LDA gives W2FeB2 (space group P4/mbm) a net magnetic moment μ of 0.31 Bohr magnetons per atom.
r2SCAN+rVV10 predicts that Zn3BeS4 (space group I-42m) has a net magnetic moment μ of 0.00 Bohr magnetons per atom.
r2SCAN+rVV10 predicts that Rb3AgU2Se6 (space group C2/m) has a net magnetic moment μ of 0.33 Bohr magnetons per atom.
HSE predicts that MnFeNi4GaSi (space group P4/mmm) (periodic 1/1 multilayer) has a net magnetic moment μ of 1.04 Bohr magnetons per atom.
r²SCAN gives TiV3Ru4 (space group Im-3m) a net magnetic moment μ of 0.30 Bohr magnetons per atom.
r2SCAN+U predicts that sodium iron trifluoride (space group Pnma) has a net magnetic moment μ of 0.00 Bohr magnetons per atom.
r2SCAN+rVV10 predicts that yttrium monoxide (space group R-3m) has a net magnetic moment μ of 0.00 Bohr magnetons per atom.
r²SCAN gives Ir2NiGa (space group Fm-3m) a net magnetic moment μ of 0.49 Bohr magnetons per atom.
r2SCAN+U gives Mn3Fe9O16 (space group P21/m) a net magnetic moment μ of 0.68 Bohr magnetons per atom.
r²SCAN predicts that Zr2Co3 (space group Fdd2) has a net magnetic moment μ of 0.00 Bohr magnetons per atom.
r²SCAN gives Li2InO (space group P-3m1) a net magnetic moment μ of 0.00 Bohr magnetons per atom.
r²SCAN gives Nb3WIr2Pt6 (space group Pmm2) a net magnetic moment μ of 0.00 Bohr magnetons per atom.
r2SCAN+U predicts that Li2CuFeO4 (space group I-4m2) has a net magnetic moment μ of 0.00 Bohr magnetons per atom.
r²SCAN predicts that Ni2RhGe (space group P21) has a net magnetic moment μ of 0.00 Bohr magnetons per atom.
r²SCAN predicts that Ca6CoN5 (space group P63/mcm) has a net magnetic moment μ of 0.00 Bohr magnetons per atom.
r²SCAN predicts that LuMnRh2 (space group Fm-3m) has a net magnetic moment μ of 1.15 Bohr magnetons per atom.
r2SCAN+U+rVV10 predicts that Pb2Cu2Cl7 (space group C2/m) has a net magnetic moment μ of 0.00 Bohr magnetons per atom.
r2SCAN+D3(BJ) predicts that barium cuprate (space group Cmcm) has a net magnetic moment μ of 0.25 Bohr magnetons per atom.
r²SCAN predicts that V2MnSi6 (space group C222) has a net magnetic moment μ of 0.11 Bohr magnetons per atom.
HSE gives Eu2InBi5 (space group I4/mmm) (remark: not the ground state) a net magnetic moment μ of 1.74 Bohr magnetons per atom.
r²SCAN predicts that Cu12Mo3O16(SO4)5 (space group Pm) has a net magnetic moment μ of 0.04 Bohr magnetons per atom.
r2SCAN+U+rVV10 gives Mn3IBr7 (space group Cm) a net magnetic moment μ of 1.18 Bohr magnetons per atom.
r²SCAN predicts that Hf5TaFe4 (space group P4/mmm) has a net magnetic moment μ of 0.00 Bohr magnetons per atom.
r2SCAN+U gives BaSrCeFeO6 (space group F-43m) a net magnetic moment μ of 0.40 Bohr magnetons per atom.
r2SCAN+rVV10 gives C14H11GdN2O11 (space group P-1) a net magnetic moment μ of 0.00 Bohr magnetons per atom.
r2SCAN+rVV10 gives MgAl2Te4 (space group Aem2) a net magnetic moment μ of 0.00 Bohr magnetons per atom.
r2SCAN+rVV10 gives chromium antimony triselenide (space group P21/m) a net magnetic moment μ of 0.60 Bohr magnetons per atom. When CrSbSe3 (Pnma) is measured, the saturation moment per atom is 0.6 μB (polycrystal, saturation magnetisation by VSM at 1.8 K).
LDA predicts that CaCuFeGe2 (space group I-4m2) (remark: not the ground state) has a net magnetic moment μ of 0.36 Bohr magnetons per atom.
r2SCAN+U gives MgFe2SnO6 (space group R3) a net magnetic moment μ of 0.00 Bohr magnetons per atom.
r²SCAN gives HfFePt2 (space group I4/mmm) a net magnetic moment μ of 0.71 Bohr magnetons per atom.
AM05 predicts that Mo5Ge3 (space group P63/mcm) has a net magnetic moment μ of 0.00 Bohr magnetons per atom.
r2SCANh predicts that CoHgC4N4Se3S (space group P1) has a net magnetic moment μ of 0.21 Bohr magnetons per atom.